DFT results

Crystal & Symmetry & Case & Method & Remark & Result & measured \\
\hline
monoclinic ZrS3 (zirconium trisulphide) & P21/m & - & revPBE & - & E_f -1.17 eV atom⁻¹ & formation enthalpy -619.8 kJ/mol, or -1.606 eV/atom (powder, assessed value from Chemical Thermodynamics of Zirconium) \\
wolframite-type magnesium molybdate & P2/c & Mg_i defect, in the growth that favours it most & r2SCAN with HSE06 band edges & further charges may be stable & energy of formation for net charge +2 with the electron chemical potential at the VBM -4.72 eV; energy of formation for net charge +1 with the electron chemical potential at the VBM -1.94 eV & - \\
monoclinic Ag4Cl2S & P21/m & - & r2SCAN+rVV10 & - & E_f -0.36 eV atom⁻¹ & - \\
rhombohedral AsBiHg(11-20) surface & R3m & 6.0 Å film & PBEsol & - & E_vac − E_VBM 4.46 eV & - \\
Co2C & Pnnm & - & PBEsol+DMFT & - & highest long-lived on-site d-electron moment in the paramagnetic (PM) phase 0.221 μB; largest instantaneous d-shell magnetic moment 1.450 μB; quasiparticle mass renormalisation 1.512 & - \\
Sr2LaBiO6 & C2/m & - & r2SCAN & - & hull distance 21 meV per atom; atomisation energy per atom 5.26 eV atom⁻¹; density 6.40 g/cm³; spin-orbit-corrected formation energy per atom -2.527 eV atom⁻¹ & - \\
tetragonal CrFe2Pd2 & I4/mmm & at 1.5 GPa & r2SCAN & doubtful; without LO-TO splitting & highest-frequency Γ mode without LO–TO splitting 257 cm⁻¹ & - \\
orthorhombic AgAu3La2 & Fmmm & - & r2SCAN & - & interband ε2 at 0.5 eV 55; interband ε2 at 0.75 eV 44; interband ε2 at 1 eV 34; interband ε2 at 1.25 eV 29; interband ε2 at 1.5 eV 22; interband ε2 at 2 eV 7.2 & - \\
tetragonal AgCu2Sc3 & P4/mmm & - & r2SCAN & - & unscreened Drude plasma energy 5.03 eV; minimum Drude plasma frequency over polarization directions 4.90 eV; position of the lowest plasmon resonance 12.26 eV; −ε1/ε2 at 633 nm 0.38; solar energy absorption of an opaque layer 40 %; luminous transmittance of a 10 nm thick film 52 % & - \\
stannite Cu2CdSnSe4 & I-42m & Cu on Cd's site, in the growth that favours it most & r2SCAN with HSE06 band edges & - & energy of formation for net charge 0 with the electron chemical potential at the VBM 0.62 eV; energy of formation for net charge -1 with the electron chemical potential at the VBM 0.66 eV & - \\
amorphous Si4O5N2 & - & B on Si's site, mean over sites & r2SCAN & the same calculation in HSE06 failed its lab check in oxides; a learned potential made the glass & E(0/−) - E_VBM 0.98 eV & - \\
tetragonal NbRu4Sc3 & I4/mmm & - & r2SCAN & metallic, and in good metals electrons carry most of the heat & B/G ratio 2.11; longitudinal elastic wave velocity (vl) 5.98 km s⁻¹; vt 3.22 km s⁻¹; average acoustic velocity 3.60 km s⁻¹; Debye temperature TD 424 K; theoretical minimum κL 1.1 W m-1 K-1 & - \\